With hybrid DFT (HSE06), we obtain for RaAs3 in C2/m a computed energy gap of 0.17 eV.
Calculations on As₀.₂₂Se₀.₄₉S₀.₂₉ glass with r2SCAN+rVV10 (remark: a learned potential made the glass) yield an ε∞ of 6.61 and a total static dielectric constant of 8.40.
Calculations on monoclinic La₆AsP₂Te₃ in C2/m with r2SCAN+rVV10 (remark: metallic, and in good metals electrons carry most of the heat) yield a B/G of 1.79, a longitudinal sound velocity of 4.41 km s⁻¹, a sound velocity vT (shear mode) of 2.50 km s⁻¹, a Debye velocity of 2.78 km s⁻¹, a Debye temperature θD of 264 K and a lower limit of lattice thermal conductivity of 0.53 W/mK.
With r2SCAN+rVV10, we obtain for RaHfAs2 in R-3m an optical reflectivity R at 450 nm of 28 %, an optical reflectivity R at 550 nm of 40 %, an optical reflectivity R at 633 nm of 41 % and an optical reflectivity R at 650 nm of 41 %.
Calculations on pyrochlore Y₂V₂O₇ (+0.75% biaxial strain in the (111) plane) with SevenNet-0 (machine-learned potential) yield an E_strained − E_unstrained of 0.873 meV/atom and a mean biaxial stress (tension positive) of 1.538 GPa.
With hybrid DFT (HSE06), we obtain for hexagonal RbMo₃S₃ in P6₃/m a computed energy gap of 0.00 eV.
With r2SCAN+rVV10, we obtain for wurtzite mercury selenide a Hg-5d N(EF) per eV per Hg atom of 0.002 and a Se-4p N(EF) per eV per Se atom of 0.011.
Calculations on p-type carriers in monoclinic Li₅NbO₅ in C2/c with r2SCAN + SOC yield a Seebeck coefficient S at T = 900 K and doping concentration 1e+18 cm⁻³ of 861 μV/K, a Seebeck coefficient S at T = 900 K and doping concentration 1e+19 cm⁻³ of 663 μV/K, a Seebeck coefficient S at T = 900 K and doping concentration 1e+20 cm⁻³ of 464 μV/K and a Seebeck coefficient S at T = 900 K and doping concentration 1e+21 cm⁻³ of 266 μV/K.
Calculations on zinc-blende magnesium selenide in F4̄3m with r2SCAN+rVV10 yield a rigidity modulus of 17.2 GPa, an elastic modulus of 46.3 GPa, a lateral contraction ratio ν of 0.35, a ρ_calc of 3.29 g/cm^3, a bulk modulus −V(∂P/∂V) of 50.7 GPa and a universal elastic anisotropy index of 1.3. In the lab, MgSe (Fm-3m) shows a bulk modulus of 62.8 GPa (powder, energy-dispersive X-ray diffraction under pressure). In the lab, MgSe (rock salt, Fm-3m) shows a density of 4.21 g/cm³.
Calculations on a neutral Co vacancy defect in C14 MgCo₂ (site 2a at 0 0 0, Co-rich) with DFT (r2SCAN) yield an unrelaxed defect formation energy of 1.36 eV and a Δμ_tot of -1.6 μ_B.
With DFT (r2SCAN), we obtain for orthorhombic Ba₅(BO₃)₃Cl in C222₁ a ρ_calc of 4.82 g/cm^3, an energy above the lowest-energy combination of other phases of -14 meV/atom and a cohesive energy of 6.14 eV/atom.
Calculations on cubic TiNbCrIr in F4̄3m with DFT (r2SCAN) yield an ωp of 3.37 eV, an rms band velocity at the Fermi level of 4.82 ×10⁵ m/s and a product of resistivity and mean free path of 22.6 ×10⁻¹⁶ Ω m².
With r2SCAN+rVV10, we obtain for Zr3TeCl7 in P3m1 an effective mass of holes in the a–b plane of 7.7 m_0 and a c-axis hole effective mass of 10 m_0.
With PBEsol+DMFT, we obtain for monoclinic TiAl₇ in P2/m a long-time d-shell moment in the paramagnet (maximum over sites) of 0.204 μ_B, a maximum instantaneous local moment of a d shell of 1.685 μ_B and a quasiparticle mass enhancement 1/Z of 1.094.
Calculations on a S vacancy defect in tetragonal YPS₄ (yttrium thiophosphate) in I4₁/acd (site 32g at 0.09 0.11 0.0) with hybrid DFT (HSE06) (remark: further charges may be stable) yield a (1+/2+) defect level above the top of the valence band of 0.75 eV, a (1+/2+) defect level below the bottom of the conduction band of 2.46 eV, a (0/1+) defect level above the top of the valence band of 1.02 eV and a (0/1+) defect level below the bottom of the conduction band of 2.18 eV.
With DFT (r2SCAN), we obtain for hexagonal ErCuSn in P6₃/mmc a free-carrier plasma energy without interband screening of 3.38 eV, a minimum unscreened ħω_p over polarizations of 2.36 eV, a lowest bulk plasmon energy of 14.11 eV, a −ε′/ε″ (633 nm) of 0.35, a fraction of incident sunlight absorbed by an opaque specimen of 46 % and a luminous transmittance T_lum for a 10 nm thin film of 37 %.